Computed values

formula  symmetry  case  method  remark  magnetization M [Bohr magnetons per atom]  experimental value
AlInCo2Fe2Ti2  P-4m2  -  r²SCAN  -  0.00  -
Hf6AlO9N3  R3  -  r²SCAN  -  0.00  -
USn  R-3m  -  GGA-PBEsol  -  1.06  -
fluorite AmO2  -  -  HSE  -  1.67  -
Ga2Au2Ce  I4/mmm  on the lattice of CeAu2Si2  OFR2  doubtful  0.17  -
TiErGe  P4/nmm  -  v2-sregTM  -  1.03  saturation moment per atom = 2.767 μB (polycrystal, in a saturating field, 2 K, magnetisation isotherm up to 7 T)
NpMnCoP2  I-4m2  -  r²SCAN  -  0.00  -
BaYFe4O7  C2  -  r²SCAN+U  -  0.00  -